DFT results

Compound; Symmetry; Case; Method; Atomic volume [Å³/atom]; lab value
(H3O)PF6; P-1, no. 2; -; r²SCAN+rVV10; 9.1; -
ordered Sn0.4Si0.1Ge0.5; R3m, no. 160; -; PET-OMAD-S (machine-learned potential); 27.0; -
Ba2H2O2ClBr; P3m1, no. 156; -; SevenNet-0 (machine-learned potential); 23.9; -
Cs2KTlCl6; Fm-3m, no. 225; -; r²SCAN+rVV10; 33.1; -
YCu2In5; Immm; -; r²SCAN; 21.6; -
Ir4BeAl3; P4/mmm, no. 123; -; r²SCAN; 12.8; -
CaAu2AgZn2; P-3m1, no. 164; -3% isotropic strain within the (0001) plane; GGA-PBEsol; 18.2; -
chalcopyrite AgAlTe2; -; -; HSE06+D3; 29.2; volume 29.31 Å³/atom (diffraction)
Ti3GaC; Pm-3m, no. 221; -; r²SCAN; 14.2; -
LaCuZn; P-62m; -; r²SCAN; 20.9; -
YPdP; P63/mmc, no. 194; +3% isotropic strain within the (0001) plane; OFR2; 19.0; -
SrRh2Ga5; Immm, no. 71; -; r²SCAN; 18.5; -
Ta5Rh; P4/mmm, no. 123; +1% isotropic strain within the (001) plane; r²SCAN+SOC; 17.4; -
NaICl2; C2/c, no. 15; -; PBE0; 32.0; -
LiBa2OsO6; Fm-3m; -; r²SCAN; 13.3; volume 13.31 Å³/atom (diffraction)
Ca3Au2Pb3; P-62m, no. 189; -; r²SCAN; 26.6; -
MgGaVO4; Imma, no. 74; -; r²SCAN+U; 10.3; -
NpVF6; Fm-3m, no. 225; -; r²SCAN+U; 19.0; -
BeO2; Pa-3, no. 205; -; HSE; 6.4; -
Ag3Sn; Cmcm, no. 63; -; r²SCAN; 18.8; Ag3Sn (Pmmn): volume 18.49 Å³/atom (diffraction)
SnGeSSe; Pmmn; at 1 GPa; BEEF-vdW; 25.1; -
Al2Hf3N5; I4/mmm, no. 139; -; r²SCAN; 10.6; -
La4ZrN4; R-3m, no. 166; -; r²SCAN+rVV10; 18.8; -
Ca3Zn2Ga3; Cmcm, no. 63; -; r²SCAN; 22.1; -
Rb3Pb2SnCl9; P-3m1, no. 164; -; r²SCAN+rVV10; 34.8; -
CuGaSi2O6; C2/c, no. 15; -; HSE; 14.1; -
TlMnFeS3; P-1; -; r²SCAN; 23.0; -
K2NaIrF6; Fm-3m, no. 225; -; GGA-PBEsol; 14.8; -
NiPtO3; R-3, no. 148; -; r²SCAN+U; 10.6; -
TlCr2Cl6; P21/m; -; r²SCAN+U+rVV10; 26.5; -
Ca7CrSn4Se16; C2/m, no. 12; -; HSEsol; 26.7; -
Bi2AsSeCl; I-4m2, no. 119; at p = 0.5 GPa; r²SCAN; 27.7; -